DFT results

Th2LaAs3 (Immm) | r2SCAN+rVV10 | B_0: 96 GPa
BeHgTe2 (Cm) | r2SCAN+rVV10 | 11 component of the elastic stiffness tensor in Voigt notation: 92.7 GPa | 12 component of the elastic stiffness tensor in Voigt notation: 25.0 GPa | 13 component of the elastic stiffness tensor in Voigt notation: 34.1 GPa | 22 component of the elastic stiffness tensor in Voigt notation: 81.0 GPa | 23 component of the elastic stiffness tensor in Voigt notation: 39.2 GPa | 33 component of the elastic stiffness tensor in Voigt notation: 88.2 GPa
barium zinc oxysulfide (Cmcm) | SCAN | formation energy from the elements: -2.05 eV/atom
U2CeTl3Se6 (C2/m) | r2SCAN+rVV10 shifted to the HSE06 gap | calculated optical absorption onset relative to E_g: 0.04 eV | direct-transition absorption onset at α = 10 × 10⁴ cm⁻¹: 1.62 eV | direct optical absorption coefficient α at λ = 589 nm: 16 per μm | ideal solar conversion efficiency of a 0.5 micron thick PV cell without phonon-assisted absorption: 31.5 %
MoW (Fd-3m) | PBEsol | electron-phonon coupling constant λ: 0.329 | electron MFP at 300 K: 13.82 nm
Ti2Cr2LaCa3O12 (P1) | r2SCAN+U | highest magnetic moment on any atom: 2.25 μB | net magnetization: 0.00 T | energy of the lowest non-ferromagnetic order relative to the ferromagnetic state: -11 meV per magnetic atom
PtGd2BaO5 (P4/mbm) | r2SCAN | V/N: 14.4 Å^3/atom [expt.: volume = 14.40 Å³/atom (diffraction)]
amorphous SiAlOx (Si:Al = 75:25) | r2SCAN+rVV10 (remark: a learned potential made the glass; this method failed its lab check; its conductivities tend to be low) | harmonic (Allen-Feldman) thermal conductivity at 100 K: 0.448 W/m·K | harmonic (Allen-Feldman) thermal conductivity at 150 K: 0.628 W/m·K | harmonic (Allen-Feldman) thermal conductivity at 200 K: 0.755 W/m·K | harmonic (Allen-Feldman) thermal conductivity at 250 K: 0.848 W/m·K | harmonic (Allen-Feldman) thermal conductivity at 400 K: 1.02 W/m·K | harmonic (Allen-Feldman) thermal conductivity at 500 K: 1.08 W/m·K
CoMgBO4 (Pnma), Pr dopant on a Mg site (Pr_{Mg}), in the growth environment that most promotes this defect | r2SCAN with HSE06 band edges | energy of defect formation with the Fermi level at the gap centre: 2.80 eV
Al3CuSe5 (P1) | r2SCAN (remark: signs depend on the cell's orientation) | e21 component of the piezoelectric stress tensor: 0.04 C m⁻² | e22 component of the piezoelectric stress tensor: 0.00 C m⁻² | e23 component of the piezoelectric stress tensor: 0.04 C m⁻² | e24 component of the piezoelectric stress tensor: -0.03 C m⁻² | e25 component of the piezoelectric stress tensor: -0.08 C m⁻² | e26 component of the piezoelectric stress tensor: 0.02 C m⁻²
Hf5Sc (P-62m) | r2SCAN | shear modulus: 61 GPa | Young's modulus E: 151 GPa
ZnSb4(NH3)6S7 (P-1) | G₀W₀@r2SCAN | calculated G₀W₀ quasiparticle band gap: 2.92 eV